First-principles data

crystal	symmetry	case	method	remark	result	measured
Cu2AlBS4	I-4	B on Al's site, in the growth that favours it most	r²SCAN with HSE06 band edges	-	energy of formation for net charge 0 with the electron chemical potential at the VBM 0.40 eV; energy of formation for net charge -1 with the electron chemical potential at the VBM 3.55 eV; energy of formation for net charge -2 with the electron chemical potential at the VBM 6.53 eV	-
monoclinic Ba2Zn3Ga	Cm	-	DFT-r2SCAN	-	ħω_p (intraband, unscreened) 2.46 eV; lowest unscreened intraband plasma energy over electric-field directions 1.85 eV; first (lowest) plasmon energy 9.48 eV; plasmonic figure of merit −ε′/ε″ at 633 nm 0.12; total solar absorptance of an opaque surface 45 %; visible transmittance T_vis at a film thickness of 10 nm 31 %	-
monoclinic AuHgS(001) surface	C2/m	6.5 Å thick	DFT-r2SCAN	-	average nearest-neighbor distance ⟨dNN⟩ 2.455 Å; distance between the top and bottom atomic planes of the slab 4.255 Å; minimum nearest-neighbour distance 2.338 Å	-
tetragonal LiBaHf2F11	I4/m	-	r²SCAN shifted to the HSE06 gap	-	long-wavelength limit of the optical refractive index n∞ 1.55; electronic contribution to the dielectric constant 2.42; index of refraction at 589 nm 1.56; long-wavelength birefringence 0.013; birefringence value (Δn) at λ = 589 nm 0.014; Abbe no. 98	-
VPtS2Se2	P3m1	-	rVV10	-	compression modulus 45 GPa	-
hexagonal Cu2HfGa(11-22) surface	P63/mmc	-	DFT-r2SCAN	-	work function 3.9 eV	-
dhcp La	P63/mmc	-	DFT-r2SCAN	-	volume 37 Å^3/atom	volume 37.42 Å³/atom (diffraction)
Nb4AlB	P4/mcc	-	DFT-r2SCAN	-	closest Nb–B contact distance 2.44 Å; NN Al–Al separation 2.54 Å	-
triclinic IrP3O9	P-1	at T = 600 K	DFT-r2SCAN	-	cutoff frequency for 50% of the phonon heat transport in 100 nm grains 64 cm⁻¹; cutoff frequency for 90% of the phonon heat transport in 100 nm grains 353 cm⁻¹	-
UNbC2	R-3m	neutral C vacancy, C-rich	DFT-PBEsol	-	defect formation enthalpy ΔHf 1.6 eV	-
trigonal In3SeCl7	P3m1	-	r²SCAN+rVV10	-	volume 26 Å^3/atom	-
orthorhombic NiGa16Sn7O40	Pmm2	-	r²SCANh	-	net spin moment 0.0 μB/atom	-
brownmillerite-type Ca2Al2O5	-	-	DFT-r2SCAN	-	largest eigenvalue of κ_lat (r2SCAN, phonon BTE, T = 300 K) 6.22 W/mK	-
Cr2TaSe6	C2/m	-	r²SCAN+rVV10	-	partial DOS of Cr 3d states at EF per eV and Cr atom 0.29; partial DOS of Ta 5d states at EF per eV and Ta atom 0.40; partial DOS of Se 4p states at EF per eV and Se atom 0.31	-
Tl2ZnF4	I4/mmm	-	GLLB-SC	-	electron effective mass m* 0.53 m_e	-
rhombohedral PbSnSSe	R3m	at a pressure of 0.5 GPa	DFT-HSE06	-	calculated direct gap Eg,dir 0.313 eV	-
triclinic CuPt2F12	P-1	-	r²SCAN+rVV10	-	Cu phonon band center 240 cm⁻¹; Pt phonon band center 194 cm⁻¹; F phonon band center 332 cm⁻¹	-
orthorhombic Y4Ge7	C2221	-	DFT-r2SCAN	-	volume 21 Å^3/atom	-
orthorhombic VOCl3	Pnma	-	r²SCAN+rVV10	-	E_hull 7 meV per atom; cohesive energy per atom 4.03 eV per atom; D_calc 2.33 g cm⁻³	-
SrFeIrP2	I-4m2	-	DFT-r2SCAN	-	Fe 3d orbital occupancy per atom 6.9; DOS-weighted average of E − EF over occupied Fe 3d states -2.58 eV; Ir 5d orbital occupancy per atom 8.1; DOS-weighted average of E − EF over occupied Ir 5d states -4.06 eV; P 3p orbital occupancy per atom 3.9; DOS-weighted average of E − EF over occupied P 3p states -4.66 eV	-
P-6m2 WC(10-11) on Cmcm Pd3S(111)	-	-	r²SCAN+rVV10	-	ideal work of separation 4.11 J m-2; minimum distance across the interface d_min 2.05 Å; interfacial contact potential -0.552 eV	-
Ba2TlIn	Amm2	-	DFT-r2SCAN	-	volume 37 Å^3/atom	-
YMoN2	P-1	(02-1) surface	DFT-r2SCAN	-	work function 2.3 eV	-
76.6TiO2–14.3Nb2O5–9.1SiO2 glass (mol%)	-	-	r²SCAN+rVV10	a learned potential made the glass	amorphous limit of thermal conductivity (Cahill–Pohl) at room temperature 1.1 W/mK; high-temperature limit of the Cahill-Pohl minimum thermal conductivity 1.2 W/mK; longitudinal sound velocity vl 5.72 km/s; transverse speed of sound 3.11 km/s	-